First-principles data

Compound; Space group; System; Theory; Result; expt.
Ti2HfCN2; I4mm, no. 107; -; DFT-PBEsol; "elastic constant C33 534.6 GPa; elastic constant C44 168.6 GPa; Drude plasma energy (mean over directions) 5.782 eV; Drude plasma energy (in the basal plane) 6.532 eV; Drude plasma energy (along c) 3.870 eV; resistivity times mean free path, ρλ (mean over directions) 9.784 10⁻¹⁶ Ω m²"; -
TiB2; P6/mmm, no. 191; at the lattice parameters of MgB2; DFT (r2SCAN); "elastic constant C33 294.7 GPa; elastic constant C44 169.2 GPa; Drude plasma energy (mean over directions) 3.559 eV; Drude plasma energy (in the basal plane) 3.559 eV; Drude plasma energy (along c) 3.560 eV; resistivity times mean free path, ρλ (mean over directions) 24.27 10⁻¹⁶ Ω m²"; unstrained TiB2 (P6/mmm): C33 440 GPa (single crystal), C44 250 GPa (single crystal)
CaMoO4; I41/amd; -; DFT-PBEsol; "elastic constant C33 153.5 GPa; elastic constant C44 23.50 GPa; Poisson's ratio (Hill average) 0.342; longitudinal speed of sound in a polycrystal 5.530 km/s; transverse speed of sound in a polycrystal 2.713 km/s; elastic Debye temperature 369.7 K"; "CaMoO4 (I41/a): Poisson's ratio 0.29, Debye temperature 432.8 K (298 K, from elastic constants, Hill average from single-crystal elastic constants, ultrasonic pulse); CaMoO4 (tetragonal, I41/a): longitudinal speed of sound 5.601 km/s (single crystal, 298 K, Hill average of single-crystal constants, adiabatic, ultrasonic pulse), transverse speed of sound 3.066 km/s (single crystal, 298 K, Hill average of single-crystal constants, adiabatic, ultrasonic pulse)"
NaInO2; R-3m, no. 166; -; DFT (LDA); "elastic constant C33 155.1 GPa; elastic constant C44 49.61 GPa; Poisson's ratio (Hill average) 0.256; longitudinal speed of sound in a polycrystal 5.753 km/s; transverse speed of sound in a polycrystal 3.297 km/s; elastic Debye temperature 476.9 K"; -
AlB2-type ZrB2; -; -; DFT (r2SCAN); "elastic constant C33 443.1 GPa; elastic constant C44 256.3 GPa; Drude plasma energy (mean over directions) 4.466 eV; Drude plasma energy (in the basal plane) 4.528 eV; Drude plasma energy (along c) 4.341 eV; resistivity times mean free path, ρλ (mean over directions) 23.80 10⁻¹⁶ Ω m²"; C33 436 GPa (single crystal, 300 K, rectangular parallelepiped resonance), C44 248 GPa (hexagonal)
BAlP2; P3m1, no. 156; -; DFT-PBEsol; "elastic constant C33 303.4 GPa; elastic constant C44 54.53 GPa; Poisson's ratio (Hill average) 0.228; Vickers hardness (empirical estimate) 10.84 GPa; longitudinal speed of sound in a polycrystal 8.812 km/s; transverse speed of sound in a polycrystal 5.230 km/s"; -
wurtzite AlN; P63mc, no. 186; -; DFT-PBEsol; "elastic constant C33 357.4 GPa; elastic constant C44 110.8 GPa; Poisson's ratio (Hill average) 0.253; Vickers hardness (empirical estimate) 18.02 GPa; longitudinal speed of sound in a polycrystal 10.54 km/s; transverse speed of sound in a polycrystal 6.061 km/s"; C33 395 GPa (hexagonal, single crystal, 298 K), C44 125 GPa, Poisson's ratio 0.25 (hexagonal, ceramic), Knoop hardness 12 GPa (295 K), longitudinal speed of sound 10.127 km/s (wurtzite), transverse speed of sound 6.4 km/s (from the single-crystal elastic constants)
alpha-Ga2O3; R-3c, no. 167; pressure: 3 GPa; DFT-PBEsol; "elastic constant C33 353.1 GPa; elastic constant C44 85.15 GPa; Poisson's ratio (Hill average) 0.314; longitudinal speed of sound in a polycrystal 7.487 km/s; transverse speed of sound in a polycrystal 3.900 km/s; elastic Debye temperature 611.2 K"; "Ga2O3 (C2/m) at ambient pressure: Debye temperature 738 K; Ga2O3 (β, C2/m) at ambient pressure: Poisson's ratio 0.295 (298 K, Voigt average of measured single-crystal stiffnesses)"